We ran r2SCAN+rVV10 on Y4GeSbTe2 (P2/m) and found that its first-neighbor distance r(Y–Ge) is 2.89 Å, its first-neighbor distance r(Y–Sb) is 3.01 Å and its first-neighbor distance r(Y–Te) is 3.09 Å. When LaC2 (C2/c, no. 15) is calculated with r2SCAN, the plasma frequency is 4.49 eV, the root-mean-square Fermi velocity is 6.86 ×10⁵ m/s, the product of resistivity and mean free path is 17.8 ×10⁻¹⁶ Ω m², the ω_p,min is 3.46 eV, the Drude plasma energy (maximum over directions) is 5.12 eV and the product of resistivity and electron mean free path along the most favourable axis is 14.2 ×10⁻¹⁶ Ω m². When HfPt9Al2 (P4/mmm, no. 123) is calculated with r2SCAN, the density of states at the Fermi level is 0.53 per eV per atom. When YSc4Mg (P4/mmm, no. 123) is calculated with r2SCAN, the atomic volume is 26 Å3/atom. We ran r2SCAN on Hf2Nb4C3As3 (C2/c, no. 15) and found that its n(Hf 5d) per atom summed over filled states is 3.0, its n(Nb 4d) per atom summed over filled states is 4.1, its occupied Nb 4d band centre relative to E_F is -3.46 eV, its n(C 2p) per atom summed over filled states is 3.2, its occupied C 2p band centre relative to E_F is -4.25 eV and its n(As 4s) per atom summed over filled states is 1.5. When BaPb2CdBr8 (P2/m) is calculated with r2SCAN+rVV10, the EFG V_zz (Cd) is 3.25 ×10²¹ V/m² and the EFG asymmetry (Cd) is 0.14. When Ta3Ti3Ge2 (R32, no. 155) (1/1 superlattice) is calculated with PBEsol+DMFT, the max. long-lived d moment (PM state) is 0.257 Bohr magnetons, the maximum equal-time d-shell moment is 1.624 Bohr magnetons and the mass enhancement m*/m is 1.143. When Al2CoRh3Ni2 (Fmmm) is calculated with AM05+SOC (remark: doubtful: it includes the strain energy of another functional's geometry), the excess enthalpy over a mechanical mixture of P4/mmm AlCo2Ni and P4/mmm AlRh2Ni is 28.34 meV per atom. When Ba3Au2Sb2 (C2/m) is calculated with r2SCAN+rVV10, the average atomic basin volume of barium from Bader analysis is 29.0 Å3, the average atomic basin volume of gold from Bader analysis is 30.9 Å3 and the average atomic basin volume of antimony from Bader analysis is 44.3 Å3. When Sr2ScAlS5 (Cmc21, no. 36) is calculated with r2SCAN, the electron DOS effective mass is 0.83 m_e, the conduction-band effective DOS at 300 K is 1.9e+19 per cm³, the energy separation to the next conduction band is 0.35 eV, the hole effective mass is 1.6 m_e, the valence-band density-of-states effective mass is 1.9 m_e and the effective DOS N_v (T = 300 K) is 6.7e+19 per cm³. We ran r2SCAN on BaWO4 (P21/c) (at 600 K) and found that its lattice thermal conductivity is 0.88 W/(m·K), its monoisotopic lattice thermal conductivity is 0.88 W/(m·K), its lattice thermal conductivity at a crystallite size of 100 nm is 0.85 W/(m·K), its thermal diffusivity due to phonons is 0.34 mm²/s, its volumetric heat capacity at constant volume is 2.57 MJ/(m³ K) and its heat-capacity-weighted relative anharmonic linewidth (% of phonon frequency) is 6.2. When a vertical InOBr/GaS heterostructure of monolayers is calculated with r2SCAN+rVV10 with HSE06 band edges, the electron barrier from GaS into InOBr is -0.776 eV. We ran r2SCAN on CdSe (Fm-3m) (+1.8% shear strain between [110] and [001]) (remark: doubtful: the average over energy may be far from the value at the Fermi level itself, and can even change the other way) and found that its mean density of states in a window of roughly ±0.2 eV centred on E_F is 0.162 states/eV per atom. We ran PBEsol on Rb2Au6SnGe (R3m, no. 160) and found that its reflectance R at λ = 589 nm is 44.21 %, its index of refraction at 589 nm is 2.914, its imaginary refractive index (589 nm) is 2.361 and its imaginary refractive index (193 nm) is 1.438. We ran r2SCAN+rVV10 shifted to the HSE06 gap on Cs3BaPb2Cl9 (P-3m1, no. 164) and found that its RI at 589 nm (polarization ⊥ c) is 1.80 and its refractive index along the c axis at 589 nm is 1.81. We ran r2SCAN on FeAlB (Pmma, no. 51) and found that its average net Bader charge per Fe atom is -0.66 e, its average net Bader charge per Al atom is 2.23 e and its average net Bader charge per B atom is -1.56 e. We ran HSE06 on a complex of a nitrogen-site vacancy and a silicon-site vacancy (V_{N}–V_{Si}) in Si2N2O (Cmc21, no. 36) (remark: v_N–v_Si(-1) can rearrange into a lower defect; v_N–v_Si can rearrange into a lower defect; v_N can rearrange into a lower defect; the host may rearrange around v_Si(-2); v_Si can rearrange into a lower defect) and found that its association energy ((V_{N}–V_{Si})′ from V_{N}^{•} + V_{Si}′′, positive if bound) is 5.15 eV. We ran r2SCAN+rVV10 on Gd(C2O4)Cl·3H2O (P21/c) and found that its rate of change of the band gap with pressure is -20.0 meV/GPa, its calculated volumetric deformation potential of the energy gap is 0.66 eV, its calculated logarithmic volume derivative of the minimum direct bandgap is 0.56 eV, its normalized volume derivative of the magnetic moment, (V/M)(dM/dV) is 0.00 and its modulus of hydrostatic compression is 33.2 GPa. We ran HSE06 on MgFeSn2O6 (P1, no. 1) and found that its calculated bandgap energy is 1.6 eV. When Mo2CSi (Pmn21, no. 31) is calculated with HSEsol+SOC, the mean density of states in a window of roughly ±0.2 eV centred on E_F is 0.425 states/eV per atom. When Sr5Au3 (I4/mcm, no. 140) is calculated with r2SCAN, the width of the hyperbolic frequency range is 0.00 eV and the interband ε_2 averaged over 800–2500 nm is 35. Measurements on YCuO2 (R-3m) find a = 3.53, c = 17.13 Å (3-layer polytype, powder). When delafossite YCuO2 (R-3m, no. 166) is calculated with HSE06, the lattice parameter along the a axis is 3.522 Å, the c is 17.12 Å, the crystallographic density D_x is 4.995 g/cm^3, the average nearest-neighbor distance is 1.939 Å and the average nearest-neighbor distance around Y (CN = 6) is 2.279 Å. We ran r2SCAN + spin-orbit coupling on RbF2 (I4/mmm) and found that its orbital moment μ_L of F with magnetisation parallel to [014] is 0.000 Bohr magnetons and its m_L(F) with spins along the a direction is 0.004 Bohr magnetons. When Ti2CoPd (P4/mmm) is calculated with MACE-MPA-0 (machine-learned potential), the bulk modulus K is 133 GPa. We ran r2SCAN+rVV10 on RuBi4I2 (I4/m, no. 87) and found that its energy above hull (E_hull) is 0.0 meV per atom, its cohesive energy per atom is 3.05 eV atom⁻¹, its crystallographic density D_x is 8.25 g/cm^3 and its formation energy E_f calculated with spin–orbit coupling (SOC) is -0.172 eV atom⁻¹. When Sr2Cu3O5 (Immm, no. 71) is calculated with r2SCAN shifted to the HSE06 gap, the refractive index extrapolated to infinite wavelength is 2.47, the ε_inf is 6.09, the index of refraction at 589 nm is 2.76, the birefringence Δn at long wavelengths is 0.816, the birefringence (λ = 589 nm) is 1.149 and the optical absorption edge at 1 μm⁻¹ (direct transitions only) is 2.95 eV. When ordered Rb0.5Li0.5Br (Immm, no. 71) (+1.5% strain applied along the [100] axis) is calculated with r2SCAN, the maximum first-shell Br–neighbour separation r_max is 2.589 Å and the average transverse strain is -0.397 %. We ran r2SCAN on Ga6P2As3Sb (P-4m2, no. 115) ((001)-plane biaxial strain: +2%) and found that its lowest zone-centre optic mode frequency (negative when imaginary) is 52.18 cm-1. Measurements on As4S5 (P21/m) find a density of 3.41 g/cm³ (uzonite, from X-ray cell). When As4S5 (P21/m) is calculated with r2SCAN+rVV10, the crystallographic density D_x is 3.36 g/cm^3, the energy relative to competing phases is 9 meV per atom and the cohesive energy per atom is 3.23 eV atom⁻¹. When Rb2TaOCl5 (I4mm) is calculated with r2SCAN + spin-orbit coupling, the valence-band spin splitting Δ_v is 0.00 meV and the spin-splitting energy ΔE (CB) is 0.00 meV. We ran r2SCAN with HSE06 band edges on a substitutional magnesium impurity at the indium site (Mg_{In}) in CuInSiS4 (I-4, no. 82) (remark: further charges may be stable) and found that its number of unpaired electrons (q = 0) is 1 and its number of unpaired electrons (q = -1) is 0.00. We ran r2SCAN+U on CaNi2O4 (Pnma, no. 62) and found that its average net Bader charge per Ca atom is 1.56 e, its average net Bader charge per Ni atom is 1.42 e and its average net Bader charge per O atom is -1.10 e.